Simulation summary

Calculations on Ba2SrAl2As4 (C2/m) with HSE yield a theoretical E_gap of 0.8 eV. With r2SCAN+rVV10, we obtain for GdRhCl6 (C2) a theoretical E_gap of 2.0 eV. Calculations on ThUO4 (R-3m) with r2SCAN+U yield a theoretical E_gap of 1.3 eV. With HSE, we obtain for BaSrGa2 (P4/mmm) a theoretical E_gap of 0.0 eV. With HSE06+D3(BJ), we obtain for C4H4GaI3N2 (P-1) (-1.2% biaxial strain in the (010) plane) a theoretical E_gap of 3.3 eV. With HSE, we obtain for the (100) face of MnPd2Ga (I4/mmm) (5.9 Å film) a theoretical E_gap of 0.0 eV. With r²SCAN, we obtain for ZrFe4Rh (F-43m) a theoretical E_gap of 0.0 eV. With HSE, we obtain for Ge64O (P-43m) a theoretical E_gap of 0.0 eV. Calculations on topaz-OH (Al2SiO4(OH)2) (Pnma) with r2SCANh yield a theoretical E_gap of 7.4 eV. With r²SCAN, we obtain for Ra2AmNbO6 (Fm-3m) a theoretical E_gap of 0.3 eV. With vdW-DF-cx, we obtain for Ni2Cu3Au3 (P2/m) a theoretical E_gap of 0.0 eV. With HSE, we obtain for aluminum titanate (Al2TiO5) (Pnnm) (+3% biaxial strain in the (010) plane) a theoretical E_gap of 5.5 eV. Calculations on KRhF6 (R-3m) with TASK yield a theoretical E_gap of 0.0 eV. With r²SCAN, we obtain for Pd2Cd5Cu (Cmmm) a theoretical E_gap of 0.0 eV. With HSE, we obtain for K2AuP (Cmcm) a theoretical E_gap of 1.5 eV. Calculations on SrGeO3 (Pm-3m) with HSE yield a theoretical E_gap of 2.0 eV. Experiment gives SrGeO3 (Pm-3m) a band gap of 2.7 eV (cubic perovskite).